DFT results

Formula	Symmetry	System	expt.	Method	Remark	Result
Y₂MgPtO₆	P2₁/c	electron carriers	-	HSE06 with spin–orbit coupling	-	thermopower at 300 K for a doping level of 1e+18 cm⁻³ -665 μV/K; thermopower at 300 K for a doping level of 1e+19 cm⁻³ -467 μV/K; thermopower at 300 K for a doping level of 1e+20 cm⁻³ -275 μV/K; thermopower at 300 K for a doping level of 1e+21 cm⁻³ -112 μV/K
SrAgAl₃	Cmcm	-	-	r2SCAN	-	ρλ along the worst axis 19.5 ×10⁻¹⁶ Ω m²
TaNS	R-3m	-	-	HSE06	-	average volume per atom 17.2 Å^3/atom
BaAu₂Zn	R-3m	-	-	r2SCAN	-	bandwidth of hyperbolic dispersion 0.00 eV; mean imaginary part of the interband dielectric function from 800 to 2500 nm 27
Li(110)/VB(111) (CrB structure)	-	-	-	r2SCAN+rVV10	-	work of separation (WoS) 2.26 J m-2; interfacial work of adhesion (bounded above by 2γ of the metal) 1.10 J m-2; angle of contact 0 degrees; interfacial spacing d 1.83 angstrom
ZnTa2O6	P42/mnm	-	ZnTa2O6 (Pbcn): band gap 4.36 eV	WC	-	calculated largest energy gap near the Fermi level 2.867 eV; calculated occupied-unoccupied gap 2.867 eV
BiPt₃O₆	Cmmm	-	-	r2SCAN	-	elastic stiffness constant C11 335 GPa; elastic stiffness constant C12 176 GPa; elastic stiffness constant C13 162 GPa; elastic stiffness constant C22 310 GPa; elastic stiffness constant C23 169 GPa; elastic stiffness constant C33 235 GPa
AlSb	Pm-3n	(211) surface	-	r2SCAN+rVV10	-	specific surface energy 0.44 J m-2
Cs2Au2Sn	Fdd2	-	-	HSE06	-	calculated band gap 0.80 eV
K₂TeO₄ (potassium tellurate)	I4/mmm	-	K2TeO4 (Pnma): volume 18.52 Å³/atom (diffraction)	HSE06	-	average volume per atom 14.9 Å^3/atom
VWO₄	Pbcn	-	-	HSE06	-	calculated band gap 0.00 eV
hexagonal magnesium diboride	-	-	volume 9.68 Å³/atom (diffraction)	PBEsol, at 300 K with vibrations, on the crystal relaxed again in that	-	average volume per atom 9.6 Å^3/atom
Sc₂Fe₇	C2/m	-	-	PBEsol	-	spin polarisation in the vicinity of the Fermi level 11.68 %; maximum spin magnetic moment on a single atom 2.236 μB
Rb₃TaTe₄	I-43m	+3.6% biaxial strain in the (001) plane, other dimensions held	-	DD-PBE0	-	calculated lowest direct bandgap 2.640 eV
Y₂Co₃Ge	R-3m	-	-	r2SCAN	-	θ_CW 1130 K
MgCdTe2	R3m	electrons	-	r2SCAN with spin–orbit coupling	-	thermopower at 300 K for a doping level of 1e+18 cm⁻³ -248 μV/K; thermopower at 300 K for a doping level of 1e+19 cm⁻³ -91 μV/K; thermopower at 300 K for a doping level of 1e+20 cm⁻³ -25 μV/K
YNi2Zn	P63/mmc	-	-	PBEsol	-	lowest ω_opt(Γ) (< 0 if imaginary) 73.46 cm⁻¹; ρ_ab (phonon-limited, 300 K) 15.62 μΩ·cm; phonon-limited resistivity along the c axis at 300 K 26.70 μΩ·cm; total EPC strength λ 0.285; electronic MFP λ_e (T = 300 K) 6.975 nm
MnIn₂Br₄	Fddd	-	-	r2SCAN+U+rVV10	-	energy offset ΔE to the next same-spin valence band 0.00 eV
W₂N (ditungsten nitride)	P6₃/mmc	-	-	r2SCAN+SOC	-	electronic density of states near the Fermi level (within about 0.2 eV) 0.524 states/eV per atom
Mg₂GaAs	Cm	-	-	HSE06	-	calculated band gap 0.00 eV
monoclinic zirconia	P2₁/c	vacancy-H pair (V_Zr–Hᵢ)	-	HSE06	the host may rearrange around v_Zr–H_i(0); the host may rearrange around v_Zr(0); v_Zr can rearrange into a lower defect	binding energy of the complex (neutral defects, positive means attraction) 4.61 eV
KU(PO4)2	R-3	-	-	r2SCAN+U shifted to the HSE06 gap	-	refractive index n (λ → ∞) 1.73; optical dielectric constant 3.01; 589 nm refractive index 1.77; Δn (long-wavelength limit) 0.032; refractive-index anisotropy at 589 nm 0.036; ν_d 26
ZrTiO4	C2/m	-	-	r2SCAN	-	hole effective mass along the b axis 2.6 mₑ; hole mass 29° off [101] 4.3 mₑ; hole mass 5° off [10−1] 12 mₑ
MgMnNi₂	P4/mmm	-	-	r2SCAN	-	total magnetic moment per atom 1.25 μB/atom
Sc₂Pd₄CuSn	R-3m	-	-	r2SCAN	-	Sc-site V_zz 0.32 ×10²¹ V/m²; scandium electric field gradient (EFG) asymmetry parameter 0.00; magnitude of C_Q(Sc) 1.72 MHz; highest ν_NQR(Sc) 0.369 MHz; Cu-site V_zz -0.66 ×10²¹ V/m²; copper electric field gradient (EFG) asymmetry parameter 0.00
Mg₂InPN₄	Pmn2₁	-	-	HSE06	-	calculated minimum vertical gap between the valence and conduction bands 3.24 eV; calculated energy gap including spin-orbit interaction 3.21 eV
Cd8Te7Se	F-43m	-	-	r2SCAN	-	Fröhlich α for holes 0.74; Fröhlich coupling constant α_e 0.31
GdPdAl	P-62m	-	-	r2SCAN	-	formation enthalpy -0.85 eV atom⁻¹
MgSO₃ (magnesium sulfite)	R-3	-	-	r2SCAN	-	shear modulus G 40 GPa; elastic modulus (E) 102 GPa
CrAs₂Se₆	R3	-	-	LDA	doubtful: it includes the strain energy of another functional's geometry	formation enthalpy 0.04 eV atom⁻¹
MnRhZr₂Te₂	P-4m2	(100)-oriented surface, no spin	-	r2SCAN+rVV10	-	specific surface energy 1.72 J m-2
ScIr₂Si₂	I4/mmm	-	-	r2SCAN	-	DOS at the Fermi level 0.38 per eV per atom